Simulation summary

wolframite-type MgWO₄ (P2/c) was studied in r2SCAN, where its formation enthalpy equals -2.65 eV atom⁻¹. Measurements on it find a formation enthalpy of -345.2 kcal/mol, or -2.495 eV/atom (298 K).

Co₂PdGeSi₂ (P4/mmm) was studied in PBEsol, where its formation enthalpy equals -0.32 eV atom⁻¹.

Within SOGGA, Lu₄AuCu₂Ga (R3̄m) is found to have a formation enthalpy of -0.48 eV atom⁻¹.

Within HSE06, SrIrPdGa2 (I-4m2) (remark: doubtful: it includes the strain energy of another functional's geometry) is found to have a formation enthalpy of -0.71 eV atom⁻¹.

Within HSEsol, tetragonal CsO2 (I4/mmm) is found to have a formation enthalpy of -0.87 eV atom⁻¹. In experiments on it, the formation enthalpy is -286 kJ/mol (298 K, Kubaschewski thermochemical tables).

Within PBEsol, Ti₃VC₂N₂ (P4mm) is found to have a formation enthalpy of -1.33 eV atom⁻¹.

Within r2SCAN+rVV10, Sc₃Se₃S (C2/m) is found to have a formation enthalpy of -2.05 eV atom⁻¹.

BaSrCaWO₆ (Cm) was studied in r2SCAN, where its formation enthalpy equals -3.05 eV atom⁻¹.

Within r2SCAN, Ta₂Mo₅ (I4/mmm) is found to have a formation enthalpy of -0.15 eV atom⁻¹.

Within r2SCAN, SrCaAu₂P₂ (P3̄m1) is found to have a formation enthalpy of -1.03 eV atom⁻¹.

Within r2SCAN+rVV10, a random alloy of AgInSe0.208S1.792 (I-42d) is found to have a formation enthalpy of -0.55 eV atom⁻¹.

Within PET-OMat-S+D3(BJ) (machine-learned potential), YTeCl (P4/nmm) is found to have a formation enthalpy of -1.96 eV atom⁻¹.

BaMgRhSi (P4/nmm) was studied in r2SCAN, where its formation enthalpy equals -0.56 eV atom⁻¹.

Rb₂Sn₄O₇ (P1̄) was studied in r2SCAN, where its formation enthalpy equals -1.71 eV atom⁻¹.

Within r2SCAN, Zr₄AuGa₃ (Pmm2) is found to have a formation enthalpy of -0.65 eV atom⁻¹.

Within r2SCAN, CsCaI₃ (Cmcm) is found to have a formation enthalpy of -2.00 eV atom⁻¹.

Nb2CoSi2 (C2/m) was studied in HSE06 (remark: doubtful: it includes the strain energy of another functional's geometry), where its formation enthalpy equals -0.65 eV atom⁻¹.

Mg₆PtIn (R3̄m) was studied in r2SCAN, where its formation enthalpy equals -0.29 eV atom⁻¹.

NaGe (P2₁/c) was studied in r2SCAN, where its formation enthalpy equals -0.21 eV atom⁻¹.

B20 RuGe was studied in RPBE, where its formation enthalpy equals -0.24 eV atom⁻¹.

Within r2SCAN, Sc₂Mg (C2/m) is found to have a formation enthalpy of 0.00 eV atom⁻¹.

Within r2SCAN+rVV10, PtAsS₄ (C2/m) is found to have a formation enthalpy of -0.22 eV atom⁻¹.

Cu₃Te₂ (R32) was studied in PBEsol, where its formation enthalpy equals 0.00 eV atom⁻¹.

Within r2SCAN+rVV10, InAs₅O₉ (P3̄) is found to have a formation enthalpy of -1.29 eV atom⁻¹.